compound; symmetry; measured; functional; remark; result
Ca3AlO; Pm-3m; -; r²SCAN; -; "Im ε_inter at ħω = 3 eV 11; Im ε_inter at ħω = 5 eV 3.1"
LaHf2N3; P-3m1, no. 164; -; r²SCAN; -; "free-carrier plasma energy without interband screening 4.70 eV; minimum principal-axis bare plasma energy ħω_p,min 4.35 eV; energy of the lowest plasmon mode 2.62 eV; transparency bandwidth above the plasmon resonance 0.00 eV; negative of the ratio of the real to the imaginary part of the permittivity at 633 nm 1.8; solar absorptance at zero transmittance 37 %"
Rh4Ir6NiRu; P-1, no. 2; -; PBEsol; -; density of states N(E) averaged over approximately E_F ± 0.4 eV 1.131 states/eV per atom
Ta2Re2STe7; P3m1, no. 156; -; rVV10; -; mean atomic volume 26 Å³ per atom
Ba2Zn15Ga2; R-3m, no. 166; -; r²SCAN; -; "barium 5p occupation number per atom 6.0; barium 5p band centre (filled states only, Fermi level at zero) -13.25 eV; zinc 3d occupation number per atom 10; zinc 3d band centre (filled states only, Fermi level at zero) -7.64 eV; gallium 4s occupation number per atom 1.5; gallium 4s band centre (filled states only, Fermi level at zero) -6.34 eV"
γ-MoNi3; -; -; r²SCAN; -; "elastic compliance S11 at 0 K 2.82 1/TPa; elastic compliance S22 at 0 K 3.13 1/TPa; elastic compliance S33 at 0 K 3.24 1/TPa; elastic compliance S12 at 0 K -0.65 1/TPa; elastic compliance S13 at 0 K -0.77 1/TPa; elastic compliance S23 at 0 K -1.17 1/TPa"
BaAgAs; P6_3/mmc, no. 194; volume 27.32 Å³/atom (diffraction); HSEsol; -; mean atomic volume 27 Å³ per atom
MgCoFe2Ti3(PO4)6; P1, no. 1; -; r²SCAN+U; -; saturation magnetisation μ_0M_s 0.23 T
Ta3W2; I4/mmm, no. 139; -; r²SCAN; without LO-TO splitting; top zone-centre optical mode 182 cm⁻¹
Sc6Pd5Sn; Cmmm; -; r²SCAN; -; "spectral width of the hyperbolic regime 0.00 eV; ⟨ε_2^inter⟩ (800–2500 nm) 26"
GaAsSb (50% Sb)/InAlAs (12.5% In), coherently strained to (001)-oriented In0.21Ga0.79As; -; -; HSE06 + SOC; -; "CBM of In0.125Al0.875As relative to GaAs0.5Sb0.5 0.0578 eV; VBM of GaAs0.5Sb0.5 relative to In0.125Al0.875As 1.02 eV; computed band gap of GaAs0.5Sb0.5 0.833 eV; computed band gap of In0.125Al0.875As 1.91 eV"
Li4Ag4SeS3; Cm; -; vdW-DF-C09; -; mean atomic volume 18 Å³ per atom